Formula, Symmetry, Case, Functional, Volume [Å³/atom], measured
NaPtIn2, Fm-3m, -, DFT (PBE), 20.0, -
hafnium tantalum nitride HfTaN2, "P-6m2, no. 187", -, PET-OMAD-S (machine-learned potential), 10.9, -
lutetium zirconium selenide Lu2ZrSe4, "Cmmm, no. 65", -, r2SCAN+rVV10, 23.9, -
Rb2PtBr2Cl3, "I4/mmm, no. 139", -, r2SCAN+rVV10, 31.1, -
rock-salt SrTe, Fm-3m, at 2 GPa, DFT (PBEsol), 34.4, -
Mg3ZnO4, Pm-3m, -, DFT (PBEsol), 9.5, -
B2 MgAg, Pm-3m, +0.8% biaxial strain in the (110) plane, EAM (force field), 19.9, unstrained MgAg (Pm-3m): volume = 18.00 Å³/atom (diffraction)
PtTe2 (platinum ditelluride), "P-3m1, no. 164", -, DFT (PBEsol), 24.2, volume = 24.43 Å³/atom (diffraction)
rhombohedral KNbO3, R3m, -0.8% biaxial strain in the (0001) plane, PET-OMAD-S (machine-learned potential), 12.7, unstrained KNbO3 (P4mm): volume = 12.98 Å³/atom (diffraction)
rock-salt barium selenide, -, -, PET-OMat-S (machine-learned potential), 37.4, volume = 35.94 Å³/atom (diffraction)
rorisite (CaFCl), P4/nmm, -3% biaxial strain in the (001) plane, DFT (PBEsol), 16.5, unstrained CaFCl (P4/nmm): volume = 17.23 Å³/atom (diffraction)
B4 zinc oxide, -, "ε_[0001] = -2%, uniaxial", Tersoff (force field), 11.7, "unstrained ZnO (P63mc): volume = 11.90 Å³/atom (298 K, diffraction)"
intermetallic Ti3Rh5, "Cmmm, no. 65", -, DFT (PBE), 14.7, Ti3Rh5 (Pbam): volume = 14.24 Å³/atom (diffraction)
titanium nickel silicide TiNiSi, "F-43m, no. 216", -, WC, 14.1, TiNiSi (Pnma): volume = 13.19 Å³/atom (diffraction)
hexagonal vanadium diboride, -, -, DFT (PBE), 7.9, volume = 7.82 Å³/atom (diffraction)
intermetallic Li2CoIn, "F-43m, no. 216", spin-paired calculation, r2SCAN meta-GGA, 14.4, -
B2AsBi, "P-4m2, no. 115", -, DFT (PBE), 17.2, -
L12 TaRh3, -, -, DFT-LDA, 13.9, volume = 14.38 Å³/atom (diffraction)
Ti2Ga, P63/mmc, -4.5% biaxial strain in the (0001) plane, vdW-DF-C09, 14.7, unstrained Ti2Ga (P63/mmc): volume = 16.15 Å³/atom (diffraction)
sodium tin nitride NaSnN, "P6_3mc, no. 186", -, optB86b-vdW, 17.7, "volume = 17.44 Å³/atom (220 K, diffraction)"
indium gallium nitride In2GaN3, "Immm, no. 71", -, DFT (PBEsol), 11.6, -
Si3Br7, "R-3, no. 148", -, r2SCAN+D4, 30.8, -
WPo3O9, "R-3, no. 148", -, r2SCAN+rVV10, 13.6, -
sodium lanthanum germanide NaLaGe4, "P-3m1, no. 164", -, r2SCAN meta-GGA, 24.3, -
titanium tantalum niobium nitride TiTa2NbN4, "I-4m2, no. 119", -, PET-OMAD-S (machine-learned potential), 10.2, -
Mn2VS3, P63/mcm, -, r2SCAN meta-GGA, 16.7, -
praseodymium lutetium telluride PrLuTe3, "Cmcm, no. 63", -, DFT (PBE), 32.8, -
zinc-blende copper(I) iodide, -, -, r2SCAN meta-GGA, 27.3, volume = 27.74 Å³/atom (diffraction)
thallium strontium tin sulfide Tl2Sr2SnS4, "P-3m1, no. 164", -, r2SCAN+rVV10, 27.7, -
Na4RhO4, I4/m, -, r2SCAN meta-GGA, 13.2, -
B2PSb, "P-4m2, no. 115", 2 GPa, PET-OMat-S (machine-learned potential), 14.6, -
lithium indium gallium telluride Li2InGaTe4, "I-4, no. 82", -, DFT (PBEsol), 30.9, -